Simulation summary

DFT (r2SCAN) gives orthorhombic AgKO2 (space group Pmmm, no. 47) a mean atomic volume of 15.7 Å³/atom.
r2SCAN with HSE06's shift gives a-(MgO)0.497(Al2O3)0.242(SiO2)0.261 (remark: a learned potential made the glass) a calculated Tauc gap energy ET of 5.317 eV and a n (λ = 633 nm) of 1.629.
DFT (r2SCAN) gives monoclinic Nb3TaAl4O16 (space group P2, no. 3) a B0 of 222 GPa.
DFT (r2SCAN) gives orthorhombic Pd2ZrSc (space group Cmcm, no. 63) an EFG tensor eigenvalue Vzz for Sc of -0.59 ×10²¹ V/m², an EFG asymmetry parameter η at the Sc site of 0.15, a magnitude of the Sc quadrupole coupling constant of 3.14 MHz, a highest zero-field quadrupole resonance frequency of the Sc nuclei of 0.670 MHz, an EFG tensor eigenvalue Vzz for Zr of -1.32 ×10²¹ V/m² and an EFG asymmetry parameter η at the Zr site of 0.60.
PBEsol, with HSE06's band energies predicts that hexagonal ordered Cs0.5Rb0.5O (space group P-62m, no. 189) has a percentage of n-type resistivity due to acoustic-phonon scattering, rounded to the nearest 5% of 0.00 %, an electron momentum scattering time of 6 fs, an electron mobility μe along the most favorable axis, from full electron–phonon matrix elements of 15 cm²/Vs, an n-type Seebeck coefficient magnitude predicted by that model for 10¹⁸ carriers/cm³ of 420 μV/K, an electron density-of-states effective mass (HSE06) of 0.75 mₑ and an ab-plane electron mobility μe for tetragonal, trigonal or hexagonal symmetry of 15 cm²/Vs.
r2SCAN+rVV10 predicts that the (010) surface of MgIn2SnN4 (space group Pmn21) has a surface energy per unit area of 1.69 J m⁻².
r2SCAN+rVV10 predicts that monoclinic La6AsTe5 (space group C2/m, no. 12) has an occupation n_5d per La atom of 2.2, an occupation n_4f per La atom of 0.2, a centre of gravity of the occupied La 4f states with respect to the Fermi energy of -2.12 eV, an occupation n_4s per As atom of 1.5, a centre of gravity of the occupied As 4s states with respect to the Fermi energy of -10.76 eV and an occupation n_4p per As atom of 3.7.
DFT (r2SCAN) gives hexagonal Au2La (space group P6/mmm, no. 191) an a-axis plasma energy of 5.3 eV and a Drude plasma energy ħω_p in the c direction of 4.3 eV.
r2SCAN+rVV10 gives ZrS2 (space group P63mc) a pressure coefficient of the band gap dE_g/dP of -144 meV/GPa, a calculated V(dE_g/dV) of 4.04 eV, a calculated derivative of the smallest direct gap with respect to ln V of 3.85 eV and a bulk modulus of elasticity of 28.2 GPa. Experiment gives ZrS2 (P-3m1) a bulk modulus of 32.7 GPa (powder, synchrotron XRD without pressure medium).
DFT (r2SCAN) predicts that Li4Sr3Ge2N6 (space group C2/m) has a vibrational Helmholtz free energy at 50 K of 65 meV per atom, a vibrational Helmholtz free energy at 100 K of 63 meV per atom, a vibrational Helmholtz free energy at 200 K of 54 meV per atom, a vibrational Helmholtz free energy at 298 K of 36 meV per atom, a vibrational Helmholtz free energy at 600 K of -52 meV per atom and a vibrational Helmholtz free energy at 1000 K of -225 meV per atom.
r2SCAN+rVV10 gives monoclinic C2H4LiO5P (space group P2_1/c, no. 14) an elastic constant C44 of 16.1 GPa, an elastic constant C55 of 13.8 GPa, an elastic constant C66 of 12.6 GPa, an elastic constant C15 of 11.7 GPa, an elastic constant C25 of 3.3 GPa and an elastic constant C35 of 14.1 GPa.
DFT (r2SCAN) predicts that monoclinic PdIrZr2 (space group P2_1/m, no. 11) has an elastic constant C46 of -6.5 GPa.
r2SCAN+rVV10 predicts that substitutional Se on the As site (SeAs) (next to 3 As and 1 Fe) in monoclinic FeAs4 (space group C2/m, no. 12) (site fraction 1/24) has a calculated highest occupied to lowest unoccupied eigenvalue gap of 0.000 eV.
r2SCAN+rVV10 gives MnCr3Te8 (space group R-3m) a magnitude of the Cr quadrupole coupling constant of 2.08 MHz and a highest zero-field quadrupole resonance frequency of the Cr nuclei of 1.04 MHz.
DFT (r2SCAN) gives N-melilite (Y2Si3O3N4) (600 K) a size of cubic forces relative to harmonic forces in per cent for classical thermal motion of 17, a percent of heat-carrying phonon scattering due to four-phonon processes of 17 and a percentage contribution of tunneling to thermal conductivity of 37.
r2SCAN+D3(BJ) gives trigonal Zr3S3Se2Te (space group P3m1, no. 156) (-2.4% biaxial strain parallel to (0001), zero out-of-plane strain) a frequency of the lowest Γ-point optical mode (negative values denote imaginary frequencies) of 24.32 cm⁻¹.
r2SCAN+U+rVV10 predicts that monoclinic HgCuRb2Br6 (space group P2_1/c, no. 14) has a magnitude of the Cu spin magnetic moment with spin-orbit coupling of 0.43 μB.
DFT (r2SCAN) gives orthorhombic Nb3SiC (space group Cmcm, no. 63) a modulus of rigidity of 124 GPa, a modulus of elasticity of 316 GPa, a lateral contraction ratio ν of 0.27, a ρ of 7.35 g cm⁻³, a bulk modulus of elasticity of 229 GPa and an A^U of 0.36.
DFT (r2SCAN) predicts that Ca2Ni4IrSb3 (space group P-4m2) has a ρλ product along the least favorable axis of 43.9 ×10⁻¹⁶ Ω m² and a degree of spin polarization of the current of 27 %.
DFT-LDA predicts that the neutral Ba vacancy (VBa) in rhombohedral NbTlBa2O6 (space group R-3, no. 148) (40-site supercell) has a net spin magnetisation per cell of 1.984 μB and a maximum site-projected spin moment of 0.102 μB.
r2SCAN+rVV10 shifted to the HSE06 gap gives triclinic C6H11Cl2N3O10 (space group P-1, no. 2) a refractive index n at 35° from [010] (λ = 589 nm) of 1.53, a 589 nm refractive index along an indicatrix axis inclined at 40° to a of 1.74 and a principal refractive index at 589 nm (axis inclined 23° to c) of 1.75.
hybrid DFT (HSE06) gives the monoclinic C3H6N7NaO2 (1 1 -2) surface (space group C2/c, no. 15) (half a plane of Na2H6 termination above CH2NO2, from the bulk band edges) a conduction band minimum below the vacuum level of 1.50 eV.
DFT (r2SCAN) gives trigonal Bi4In2CuAu (space group P3m1, no. 156) (biaxial ε∥ = +1%, (0001) plane) a lattice constant a of 4.573 Å, a c-axis lattice parameter of 12.24 Å, a ρ of 9.935 g cm⁻³, a mean nearest-neighbor separation of 2.923 Å, a shortest In–neighbor distance in the first coordination shell of 2.879 Å and a distance from indium to the furthest atom in its first coordination sphere of 3.453 Å.
hybrid DFT (HSE06) predicts that orthorhombic CuAsSe2 (space group Pna2_1, no. 33) has a calculated band-gap energy of 0.61 eV.